Calculated properties

We ran r2SCAN on HLiO$_7$SrTa$_2$ [No. 40] and found that its hole mass (along a) is 1.3 m_e, its hole mass (along b) is 1.6 m_e and its hole mass (along c) is 21 m_e.
When NaBiCo$_2$F$_8$ (sodium bismuth cobalt fluoride) [No. 65] is calculated with r2SCAN+U shifted to the HSE06 gap, the refractive index at 589 nm (along a) is 1.61, the refractive index at 589 nm (along b) is 1.59 and the refractive index at 589 nm (along c) is 1.62.
When MoS$_2$ (molybdenum sulfide) [No. 187] is calculated with r2SCAN+rVV10, the field gradient Vzz (Mo) is -7.66 ×10²¹ V/m², the field gradient's asymmetry (Mo) is 0.00, the quadrupole coupling size (Mo) is 4.08 MHz, the highest NQR line (Mo) is 1.22 MHz, the field gradient Vzz (S) is -5.67 ×10²¹ V/m² and the field gradient's asymmetry (S) is 0.00. In experiments on MoS2 (P63/mmc), the field gradient asymmetry is 0.01 (for Mo, by magic-angle-spinning NMR, on a powder) and the quadrupole coupling is 3.61 MHz (for Mo, for ⁹⁵Mo, by magic-angle-spinning NMR, on a powder).
When ordered Cd$_{0.25}$Zn$_{0.75}$S$_{0.25}$Se$_{0.75}$ [No. 8] is calculated with Stillinger-Weber (force field), the shear modulus (Hill average) is 32.61 GPa, the Young's modulus (Hill average) is 84.55 GPa, the Poisson's ratio (Hill average) is 0.296, the longitudinal speed of sound in a polycrystal is 4.673 km/s, the transverse speed of sound in a polycrystal is 2.515 km/s and the elastic Debye temperature is 292.9 K.
We ran r2SCAN on orthorhombic GeNi [No. 62] and found that its net moment is 0.00 μB/atom.
When intermetallic HfTi$_6$Sn$_4$ [No. 166] is calculated with r2SCAN, the sizes of spin moments (with spin-orbit coupling, Ti) is 0.68 μB.
We ran r2SCAN on Sc$_5$Hf$_3$As$_8$ (scandium hafnium arsenide) [No. 166] and found that its elastic constant (C11) is 196 GPa, its elastic constant (C12) is 52.7 GPa, its elastic constant (C13) is 70.3 GPa, its elastic constant (C33) is 178 GPa, its elastic constant (C44) is 88.0 GPa and its elastic constant (C14) is -24.4 GPa.
We ran r2SCAN+rVV10 on Hg$_2$RuBr$_8$ (mercury ruthenium bromide) [No. 2] and found that its volume is 29.9 Å³/atom.
When Pr$_3$CdN (praseodymium cadmium nitride) [No. 221] is calculated with r2SCAN, the shear modulus is 46 GPa and the Young's modulus is 115 GPa.
We ran r2SCAN on Bi3TaO7 [C2221] and found that its energy of formation is -1.90 eV/atom.
We ran HSE06 on interstitial H in rhombohedral SbI3 [R-3] and found that its transition level above valence band (+1/-1) is 1.31 eV and its transition level below conduction band (+1/-1) is 1.30 eV.
When ZnBe$_2$Se$_3$ (zinc beryllium selenide) [No. 9] is calculated with r2SCAN, the rms displacement along one axis at 0 K (Zn) is 0.046 Å, the rms displacement along one axis at 0 K (Be) is 0.068 Å and the rms displacement along one axis at 0 K (Se) is 0.039 Å.